Computed values

We ran r²SCAN on In2LiRu (Fm-3m) and found that its rms displacement along one axis at 0 K (Li) is 0.088 Å, its rms displacement along one axis at 0 K (Ru) is 0.040 Å and its rms displacement along one axis at 0 K (In) is 0.038 Å.
We ran MS2 on CaLuS2 (P63/mmc) and found that its density of states within about 0.2 eV of the Fermi level is 0.336 states/eV per atom.
When Ce(111) on Sr-ended SrHfO3(101) (orthorhombic perovskite structure) is calculated with r2SCAN+rVV10 with HSE06 band edges, the electron barrier is 1.40 eV.
We ran HSE06 on Sc on Hf's site next to Y on Zr's site in HfZrO4 (Pc) (an ordered alloy) (remark: the host may rearrange around Sc_Hf–Y_Zr(+1)) and found that its net spin moment (charge +1) is 1 μB.
When 1T-hafnium(IV) selenide (P-3m1) is calculated with HSE06+SOC, the undoped Seebeck coefficient (600 K) is 13 μV/K and the undoped Seebeck coefficient (900 K) is -26 μV/K.
We ran r²SCAN on AlB2Fe2 (Pbam) and found that its volume is 8.9 Å³ per atom. Experiment gives AlB2Fe2 (Cmmm) a volume of 9.28 Å³/atom (diffraction).
When AsPdY (Pnma) is calculated with HSE06+SOC, the undoped conductivity over relaxation time (c, 300 K) is 1.7 ×10¹⁸ per Ω m s, the undoped conductivity over relaxation time (c, 600 K) is 4.7 ×10¹⁸ per Ω m s and the undoped conductivity over relaxation time (c, 900 K) is 8.1 ×10¹⁸ per Ω m s.
We ran r²SCAN on Al5Sr3 (P63/mmc) and found that its mean Bader charge (Sr) is 1.25 e and its mean Bader charge (Al) is -0.75 e.